First-principles data

According to vdW-DF-cx, YZrF6 (Fm-3m) (remark: without LO-TO splitting) has a top zone-centre optical mode of 547 cm⁻¹. At the r2SCAN level, LaOs2Al2B (P4/mmm) (remark: without LO-TO splitting) shows a top zone-centre optical mode of 615 cm⁻¹. According to r2SCAN, Pt3O4 (Pm-3n) (remark: without LO-TO splitting) has a top zone-centre optical mode of 687 cm⁻¹. According to rev-vdW-DF2, Ba2TlPCl2 (P-6m2) ([1-100] axis strained uniaxially by -0.75%) (remark: without LO-TO splitting) has a top zone-centre optical mode of 246 cm⁻¹. At the PET-MAD-S 1.6 (machine-learned potential) level, In3GaAsSb3 (R3m) (remark: without LO-TO splitting) shows a top zone-centre optical mode of 213 cm⁻¹. According to PBEsol, AgCd2GaTe4 (I-42m) (remark: without LO-TO splitting) has a top zone-centre optical mode of 194 cm⁻¹. At the r²SCAN+U level, FeAuF6 (R-3) (remark: without LO-TO splitting) shows a top zone-centre optical mode of 550 cm⁻¹. At the PET-OMAD-S (machine-learned potential) level, AgAlS2 (P3m1) (biaxially strained by +0.5% in the (10-10) plane) (remark: without LO-TO splitting) shows a top zone-centre optical mode of 440 cm⁻¹. According to r2SCAN, Cs2SrPb2Se4 (C2/m) (ε_biax = -1.5% in the (001) plane, all other strains zero) (remark: without LO-TO splitting) has a top zone-centre optical mode of 180 cm⁻¹. At the SevenNet-l3i5 (machine-learned potential) level, ScIn3O6 (P-6m2) (remark: without LO-TO splitting) shows a top zone-centre optical mode of 600 cm⁻¹. At the r2SCAN level, MnScInS4 (Imma) (remark: without LO-TO splitting) shows a top zone-centre optical mode of 362 cm⁻¹. According to vdW-DF3-opt1, MgHgTe2 (P-4m2) (+1% biaxial strain in the (001) plane) (remark: without LO-TO splitting) has a top zone-centre optical mode of 243 cm⁻¹. According to PET-OMAD-S (machine-learned potential), ScAl2 (P6/mmm) (remark: without LO-TO splitting) has a top zone-centre optical mode of 378 cm⁻¹. According to r2SCAN, Mg4La2AlInO2 (I4/mmm) (remark: without LO-TO splitting) has a top zone-centre optical mode of 437 cm⁻¹. According to PET-OMAD-S (machine-learned potential), Hf4GeC2P (P-6m2) (remark: without LO-TO splitting) has a top zone-centre optical mode of 559 cm⁻¹. At the vdW-DF2 level, PdCuSc2 (Fm-3m) (remark: without LO-TO splitting) shows a top zone-centre optical mode of 210 cm⁻¹. At the PET-MAD-S 1.6 (machine-learned potential) level, Zn4Se3Te (Cm) (remark: without LO-TO splitting) shows a top zone-centre optical mode of 212 cm⁻¹. At the GFN1-xTB (tight binding) level, Si11C (P3m1) (remark: without LO-TO splitting) shows a top zone-centre optical mode of 642 cm⁻¹. According to PBEsol, YAg2GaS4 (I-4) (cell parameters taken from ScAg2GaS4) (remark: without LO-TO splitting) has a top zone-centre optical mode of 362 cm⁻¹. At the r2SCAN level, Zr2Co (I4/mcm) (remark: without LO-TO splitting) shows a top zone-centre optical mode of 213 cm⁻¹. According to r2SCAN, Ti3Mn (Immm) (at 1.5 GPa) (remark: without LO-TO splitting) has a top zone-centre optical mode of 286 cm⁻¹. According to LDA, Ba3PtO4 (I4/mmm) (remark: without LO-TO splitting) has a top zone-centre optical mode of 651 cm⁻¹. According to PET-OMat-S (machine-learned potential), ScNiGa (P63/mmc) (remark: without LO-TO splitting) has a top zone-centre optical mode of 274 cm⁻¹. According to r2SCAN, kesterite-type Cu2ZnSnS4 (remark: without LO-TO splitting) has a top zone-centre optical mode of 344 cm⁻¹. Measurements on Cu2ZnSnS4 (I-4) find a highest zone-centre phonon of 352 cm⁻¹ (single crystal, polarised Raman scattering). According to PBEsol, Ca3GeF2 (Cmcm) (cell parameters taken from Ca3SnF2) (remark: without LO-TO splitting) has a top zone-centre optical mode of 392 cm⁻¹. According to PBEsol, Ba4O3 (P-43m) (biaxially strained by +3.6% in the (111) plane) (remark: without LO-TO splitting) has a top zone-centre optical mode of 324 cm⁻¹. According to r2SCAN, perovskite KMgF3 (Pm-3m) (remark: without LO-TO splitting) has a top zone-centre optical mode of 474 cm⁻¹. As measured, it has a highest zone-centre phonon of 456.7 cm⁻¹ (single crystal, infrared reflectivity at room temperature). According to AM05, CrB (Cmcm) (+2.25% shear strain between [001] and [010]) (remark: without LO-TO splitting) has a top zone-centre optical mode of 858 cm⁻¹. According to r²SCAN+rVV10, BaGeSe3 (Cmce) (remark: without LO-TO splitting) has a top zone-centre optical mode of 314 cm⁻¹. At the r2SCAN level, Pb5Au2O8 (I4/mmm) (cell parameters taken from Ba5Au2O8) (remark: without LO-TO splitting) shows a top zone-centre optical mode of 500 cm⁻¹. At the r²SCAN+rVV10 level, C12H8S4 (P-1) (remark: without LO-TO splitting) shows a top zone-centre optical mode of 3183 cm⁻¹. According to PET-OMAD-S (machine-learned potential), Sc2In3AlN6 (Cmmm) (remark: without LO-TO splitting) has a top zone-centre optical mode of 585 cm⁻¹.